Calculated properties

crystal	symmetry	system	functional	result	observed
Bi$_7$O$_{12}$	R$\bar{3}$, rhombohedral	-	r²SCAN	total magnetic moment per atom 0.00 μ_B/atom	-
Na (elemental sodium)	Im$\bar{3}$m, cubic	-	r²SCAN	cell volume per atom 37.7 Å³/atom	volume = 37.98 Å³/atom (78 K, diffraction)
2H-stannic sulfide	P$\bar{3}$m1, trigonal	temperature: 600, doping: 20	a relaxation time of 10 fs in r²SCAN with spin-orbit coupling	peak thermoelectric power factor (PF) for electrons at 600 K with a constant relaxation time of 10 fs 51.6 μW/(cm K²); p-type power factor maximised over carrier concentration at 600 K for a 10 fs scattering time 73.7 μW/(cm K²)	-
FeSi4P4	P1	-	HSE06	calculated direct band gap 2.11 eV	smallest direct gap = 1.29 eV (powder, diffuse reflectance)